DFT results

Crystal	Space group	System	expt.	Method	Result
ordered Hf0.75Zr0.25N	P4/mmm, tetragonal	-	-	PET-OMAD-S (machine-learned potential)	lowest zone-centre optic mode frequency (negative when imaginary) 103.4 cm^-1; average linear thermal expansion coefficient at room temperature 5.384 10⁻⁶/K; CTE perpendicular to c at room temperature 5.811 10⁻⁶/K; c-axis coefficient of thermal expansion (CTE) at room temperature 4.531 10⁻⁶/K; Grüneisen parameter at room temperature 1.488; isobaric heat capacity C_p at room temperature 39.48 J/(mol K)
wurtzite copper iodide (CuI)	-	-	CuI (F-43m): linear thermal expansion coefficient 19.2 10⁻⁶/K, heat capacity 54.06 J/(mol K) (powder, 298.15 K, low-temperature data of King et al.), standard entropy 96.7 J/(mol K) (298 K)	DFT (PBEsol)	lowest zone-centre optic mode frequency (negative when imaginary) 38.27 cm^-1; average linear thermal expansion coefficient at room temperature 13.55 10⁻⁶/K; CTE perpendicular to c at room temperature 14.41 10⁻⁶/K; Grüneisen parameter at room temperature 1.291; isobaric heat capacity C_p at room temperature 49.32 J/(mol K); S(298.15 K) 89.00 J/(mol K)
Zn2SeTe	P-4m2	-	-	PET-OMAD-S (machine-learned potential)	lowest zone-centre optic mode frequency (negative when imaginary) 57.33 cm^-1; average linear thermal expansion coefficient at room temperature 7.814 10⁻⁶/K; Grüneisen parameter at room temperature 0.817; isobaric heat capacity C_p at room temperature 96.08 J/(mol K); S(298.15 K) 156.56 J/(mol K)
Au3Cu	Pm-3m, cubic	-	-	PET-OMAD-S (machine-learned potential)	lowest zone-centre optic mode frequency (negative when imaginary) 85.32 cm^-1; average linear thermal expansion coefficient at room temperature 17.01 10⁻⁶/K; Grüneisen parameter at room temperature 3.082; isobaric heat capacity C_p at room temperature 102.08 J/(mol K); S(298.15 K) 177.68 J/(mol K)
4H-germanium (Ge)	P63/mmc, hexagonal	-	Ge (Fd-3m): linear thermal expansion coefficient 5.92 10⁻⁶/K (300 K), linear thermal expansion coefficient 5.8 10⁻⁶/K (p-type), Grüneisen parameter 0.785 (295 K, from compiled thermal expansion), heat capacity 23.4 J/(mol K) (293 K, listed as c_v); Ge (diamond cubic, Fd-3m): linear thermal expansion coefficient 5.7 10⁻⁶/K (298 K)	PET-OMAD-S (machine-learned potential)	lowest zone-centre optic mode frequency (negative when imaginary) 48.00 cm^-1; average linear thermal expansion coefficient at room temperature 10.04 10⁻⁶/K; CTE perpendicular to c at room temperature 8.136 10⁻⁶/K; c-axis coefficient of thermal expansion (CTE) at room temperature 13.85 10⁻⁶/K; Grüneisen parameter at room temperature 1.115; isobaric heat capacity C_p at room temperature 23.42 J/(mol K)
hcp magnesium metal (Mg)	-	-	linear thermal expansion coefficient 25.4 10⁻⁶/K (293 K, selected literature value), linear thermal expansion coefficient 25 10⁻⁶/K (single crystal, in the basal plane), linear thermal expansion coefficient 26 10⁻⁶/K (along c, 293 K), Grüneisen parameter 1.55 (hcp, 293 K), heat capacity 25.4 J/(mol K) (hcp, 298 K)	DFT (PBEsol)	lowest zone-centre optic mode frequency (negative when imaginary) 130.9 cm^-1; average linear thermal expansion coefficient at room temperature 22.56 10⁻⁶/K; CTE perpendicular to c at room temperature 23.31 10⁻⁶/K; c-axis coefficient of thermal expansion (CTE) at room temperature 21.07 10⁻⁶/K; Grüneisen parameter at room temperature 1.471; isobaric heat capacity C_p at room temperature 24.45 J/(mol K)
chromatite (calcium chromate) (CaCrO4)	-	-	linear thermal expansion coefficient 20.6 10⁻⁶/K (powder, along c, 298 to 848 K, variable-temperature X-ray diffraction)	DFT (PBEsol)	lowest zone-centre optic mode frequency (negative when imaginary) 63.46 cm^-1; average linear thermal expansion coefficient at room temperature 8.222 10⁻⁶/K; CTE perpendicular to c at room temperature 5.041 10⁻⁶/K; c-axis coefficient of thermal expansion (CTE) at room temperature 14.58 10⁻⁶/K; Grüneisen parameter at room temperature 0.835; isobaric heat capacity C_p at room temperature 110.82 J/(mol K)
PtAl3	Pm-3n, cubic	-	-	PET-OMAD-S (machine-learned potential)	lowest zone-centre optic mode frequency (negative when imaginary) 96.10 cm^-1; average linear thermal expansion coefficient at room temperature 19.25 10⁻⁶/K; Grüneisen parameter at room temperature 2.890; isobaric heat capacity C_p at room temperature 95.48 J/(mol K); S(298.15 K) 133.12 J/(mol K)
hexagonal sodium antimonide (Na3Sb)	-	-	-	PET-OMAD-S (machine-learned potential)	lowest zone-centre optic mode frequency (negative when imaginary) 45.68 cm^-1; average linear thermal expansion coefficient at room temperature 27.54 10⁻⁶/K; CTE perpendicular to c at room temperature 35.38 10⁻⁶/K; c-axis coefficient of thermal expansion (CTE) at room temperature 11.87 10⁻⁶/K; Grüneisen parameter at room temperature 1.160; isobaric heat capacity C_p at room temperature 99.48 J/(mol K)
sodium yttrium sulfide (NaYS2)	R-3m, rhombohedral	under an applied pressure of 0.5 GPa	-	PET-OMAD-S (machine-learned potential)	lowest zone-centre optic mode frequency (negative when imaginary) 129.8 cm^-1; average linear thermal expansion coefficient at room temperature 19.00 10⁻⁶/K; CTE perpendicular to c at room temperature 12.35 10⁻⁶/K; c-axis coefficient of thermal expansion (CTE) at room temperature 32.30 10⁻⁶/K; Grüneisen parameter at room temperature 1.673; isobaric heat capacity C_p at room temperature 95.44 J/(mol K)
AlPd	P213, cubic	-	-	PET-OMAD-S (machine-learned potential)	lowest zone-centre optic mode frequency (negative when imaginary) 127.0 cm^-1; average linear thermal expansion coefficient at room temperature 12.05 10⁻⁶/K; Grüneisen parameter at room temperature 2.049; isobaric heat capacity C_p at room temperature 46.62 J/(mol K); S(298.15 K) 57.70 J/(mol K)
AgLaSb2	P4/nmm, tetragonal	under an applied pressure of 2 GPa	AgLaSb2 (P4/nmm) at ambient pressure: linear thermal expansion coefficient 15 10⁻⁶/K (single crystal, 300 K, capacitive dilatometry of Bud'ko et al.)	PET-OMAD-S (machine-learned potential)	lowest zone-centre optic mode frequency (negative when imaginary) 49.40 cm^-1; average linear thermal expansion coefficient at room temperature 14.40 10⁻⁶/K; Grüneisen parameter at room temperature 1.871; isobaric heat capacity C_p at room temperature 100.04 J/(mol K); S(298.15 K) 181.44 J/(mol K)
2H-SiC	P63mc	at 6 GPa	SiC (4H, P63mc) at ambient pressure: heat capacity 27.6 J/(mol K) (298 K); SiC (6H, P63mc) at ambient pressure: linear thermal expansion coefficient 4.3 10⁻⁶/K, linear thermal expansion coefficient 4.2 10⁻⁶/K (in the basal plane, 273 to 696 K), linear thermal expansion coefficient 4.7 10⁻⁶/K (along c); SiC (phase not stated) at ambient pressure: Grüneisen parameter 0.76 (300 K)	DFT (PBEsol)	lowest zone-centre optic mode frequency (negative when imaginary) 252.2 cm^-1; average linear thermal expansion coefficient at room temperature 1.907 10⁻⁶/K; CTE perpendicular to c at room temperature 1.878 10⁻⁶/K; c-axis coefficient of thermal expansion (CTE) at room temperature 1.966 10⁻⁶/K; Grüneisen parameter at room temperature 0.643; isobaric heat capacity C_p at room temperature 26.58 J/(mol K)
3R-copper indium oxide (CuInO2)	-	-	-	DFT (PBEsol)	lowest zone-centre optic mode frequency (negative when imaginary) 123.5 cm^-1; average linear thermal expansion coefficient at room temperature 4.170 10⁻⁶/K; CTE perpendicular to c at room temperature 4.992 10⁻⁶/K; c-axis coefficient of thermal expansion (CTE) at room temperature 2.527 10⁻⁶/K; Grüneisen parameter at room temperature 0.645; isobaric heat capacity C_p at room temperature 80.88 J/(mol K)
LaPb3	Pm-3m	at 2 GPa	LaPb3 (Pm-3m) at ambient pressure: linear thermal expansion coefficient 17.7 10⁻⁶/K (298 K, thermal expansion measured between 77 and 900 K)	PET-OMAD-S (machine-learned potential)	lowest zone-centre optic mode frequency (negative when imaginary) 56.76 cm^-1; average linear thermal expansion coefficient at room temperature 20.71 10⁻⁶/K; Grüneisen parameter at room temperature 2.295; isobaric heat capacity C_p at room temperature 103.08 J/(mol K); S(298.15 K) 220.80 J/(mol K)
TlYSe2	R-3m, rhombohedral	-	-	PET-OMAD-S (machine-learned potential)	lowest zone-centre optic mode frequency (negative when imaginary) 43.55 cm^-1; average linear thermal expansion coefficient at room temperature 22.52 10⁻⁶/K; CTE perpendicular to c at room temperature 8.449 10⁻⁶/K; c-axis coefficient of thermal expansion (CTE) at room temperature 50.66 10⁻⁶/K; Grüneisen parameter at room temperature 1.969; isobaric heat capacity C_p at room temperature 101.12 J/(mol K)